Simulation summary

At the HSE06 level, Na5NiO2(CO3) in Pmm2 shows a calculated energy gap of 2.86 eV. At the r²SCAN level, In$_2$TiO$_5$ in Cmcm, #63 shows an enthalpy of formation of -2.34 eV per atom. At the r²SCAN level, Cr$_2$InAs$_3$ in P-6m2, #187 shows a highest magnetic moment on any atom of 3.05 μB, a saturation magnetization of 0.00 T, an absolute spin polarisation at the Fermi level of 0.00 % and an energy by which FM order is favored over the best competing order of -89 meV per magnetic atom. According to r²SCAN, PdBi$_2$ in Pnnm, #58 has a bulk modulus of 77 GPa. At the r2SCAN with HSE06 band edges level, the sulfur self-interstitial in DyPS₄ in I4₁/acd, No. 142 (in the growth environment that most promotes this defect) (remark: further charges may be stable) shows a formation energy for E$_F$ in the middle of the band gap of 1.34 eV. According to r²SCAN, Ba$_5$Ir$_2$O$_9$ in P321, #150 has a frequency of the strongest IR mode of 449 cm⁻¹, an I$_{IR}$ of the strongest band of 2628 km/mol, a total IR intensity of 10624 km/mol and a max. polar LO freq. of 633 cm⁻¹. According to r2SCAN+rVV10, CrNbTe$_5$ in P2$_1$/m, #11 has a magnitude of the Cr spin magnetic moment with spin-orbit coupling of 3.09 μB. At the r²SCAN level, Ca2SrBr6 in P-62m (remark: doubtful) shows a directionally averaged hole effective mass (harmonic mean) of 0.926 m₀. At the r2SCAN with HSE06 band edges level, a thulium-for-platinum substitution in PtF$_4$ in Fdd2, #43 (optimal growth conditions for forming the defect) (remark: further charges may be stable) shows a formation energy in the 0 charge state with the Fermi level at the valence band maximum of 2.38 eV and a formation energy in the -1 charge state with the Fermi level at the valence band maximum of 3.83 eV. According to r²SCAN, LiCrAl$_6$ in P4/mmm, #123 has an average volume of lithium atoms by Bader partitioning of 3.2 Å3, an average volume of chromium atoms by Bader partitioning of 15.2 Å3 and an average volume of aluminum atoms by Bader partitioning of 17.2 Å3. According to OFR2, NiRuAl3 in Cmmm has a density of states within about 0.4 eV of the Fermi energy of 0.457 states/eV per atom. At the EV93 level, Li2AuCl in Fm-3m (remark: doubtful) shows a ⟨ε$_∞$⟩ of 6.842 and a mean long-wavelength refractive index of 2.616. At the GGA-PBEsol level, In2CS in I-42d (+4.5% uniaxial strain along [110]) shows an absorption edge at α = 10 μm⁻¹ of 2.144 eV, an optical reflectance for 589 nm light of 30.49 %, a refractive index at 589 nm of 3.404, a k (589 nm) of 0.442, a refractive index at 193 nm of 1.728 and a k (193 nm) of 1.963. At the r2SCAN shifted to the HSE06 gap level, Ca$_3$TcO$_6$ in R-3, #148 shows a calculated absorption onset relative to the band gap of 0.17 eV, an energy at which direct absorption first reaches 10 per micrometre of 1.67 eV and a theoretical maximum power conversion efficiency of a 0.5 μm thick solar cell from direct absorption of 15.9 %. At the r2SCAN+rVV10 level, a (311) slab of Cs$_6$Ga$_{12}$Ge$_{13}$Si$_4$Sb$_5$ in F-43m, #216 shows a surface formation energy of 0.70 J m⁻². According to HSE06, a nitrogen-for-oxygen substitution in Sr$_2$GaNbO$_6$ in I4/m, #87 (Wyck. 4e, frac. coords [0, 0, 0.25]) has a (3+/2+) thermodynamic transition level above the valence band edge of 0.66 eV, a (3+/2+) thermodynamic transition level below the conduction band edge of 4.30 eV, a (2+/-) thermodynamic transition level above the valence band edge of 1.64 eV and a (2+/-) thermodynamic transition level below the conduction band edge of 3.32 eV. In experiments on CdHgO2 (C2/m), the volume is 15.04 Å³/atom (diffraction). According to BEEF-vdW, CdHgO2 in Pmmn has a volume per atom of 14.7 Å3/atom. According to HSE06, AgZnSeH in R-3m, #166 (using the NaZnSeH cell parameters) has a calculated energy gap of 2.28 eV. According to a dielectric-dependent hybrid+SOC, the CaSnO$_3$/KNbO$_3$ heterojunction on a (001) PrScO$_3$ substrate (remark: this method failed a lab check: barrier for electrons) has a barrier height for electrons going from CaSnO$_3$ to KNbO$_3$ of -0.927 eV. According to r2SCAN shifted to the HSE06 gap, LiZnF$_4$ in P2$_1$/c, #14 has a RI at 589 nm (along c) of 2.41, a b-axis refractive index at 589 nm of 2.60 and an index of refraction for 589 nm light polarized perpendicular to the bc-plane of 3.07. According to r2SCAN+rVV10, the TmIn$_3$(111)/GeSb$_2$Te$_4$(0001) interface has a shortest interatomic distance across the interface of 3.05 angstrom. At the HSE06 level, AlInAs$_2$(112) [zincblende (110)] covered by CuAlTe$_2$(110), coincidence cell 2 (remark: not checked against measurements) shows a barrier height for holes going from CuAlTe$_2$ to AlInAs$_2$ of 0.23 eV and a barrier height for electrons going from AlInAs$_2$ to CuAlTe$_2$ of 0.93 eV. According to r2SCAN+rVV10, a (010) slab of PuTe$_3$ in Cmcm, #63 (terminated by 2 Te over Pu) has a work of cleavage of 23.0 meV Å⁻² and a mean in-plane tensile surface stress of 0.0 N/m. According to r²SCAN, CaMnZnP in P4/nmm, #129 has a bulk modulus of 50 GPa. At the r2SCAN+rVV10 level, the NaTmS$_2$(10-14)/Ba$_3$MgNb$_2$O$_9$(01-11) interface shows an interfacial work of separation of 1.55 J m⁻², a shortest interatomic distance across the interface of 2.39 angstrom and an interface dipole potential of 0.540 eV. At the CCSD(T) embedded in RPA+ level, vacancy-mediated oxygen self-diffusion in Sc$_2$O$_3$ (bixbyite, +2 charge state) (remark: not checked against measurements) shows an E$_m$ (third-shortest jump, 2.84 Å) of 0.64 eV. At the r²SCAN level, La6Ru2In in C2/m shows a Re(ε) at 633 nm of -0.41 and an ε$_2$ at 633 nm of 22. At the r²SCAN level, NaGaSiO$_4$ in P6$_3$, #173 shows a n$_o$ of 1.609 and a refractive index for polarisation parallel to the c-axis of 1.591. At the HSE06+SOC level, the ZnCdTe (Zn fraction 0.3125)/HgCdTe (Hg fraction 0.25) heterojunction on a (110) CdTe substrate shows a barrier height for electrons going from Zn$_{0.3125}$Cd$_{0.6875}$Te to Hg$_{0.25}$Cd$_{0.75}$Te of -0.325 eV, a barrier height for holes going from Zn$_{0.3125}$Cd$_{0.6875}$Te to Hg$_{0.25}$Cd$_{0.75}$Te of -0.083 eV, a calculated bandgap of Zn$_{0.3125}$Cd$_{0.6875}$Te of 1.214 eV and a calculated bandgap of Hg$_{0.25}$Cd$_{0.75}$Te of 0.805 eV. At the r²SCAN level, a (011) slab of TiW in Pmmn, #59 (terminated by TiW over TiW) shows a work function φ of 3.92 eV. According to HSE06, NaCaIrH$_6$ in P4/nmm, #129 (+1.6% biaxial (001) strain at constant perpendicular cell length) has an effective mass of electrons of 0.53 m₀. According to r2SCAN+rVV10, CuTi$_4$Se$_8$ in F-43m, #216 (remark: the magnetic order is undecided) has a magnetic moment of 0.04 Bohr magnetons per atom.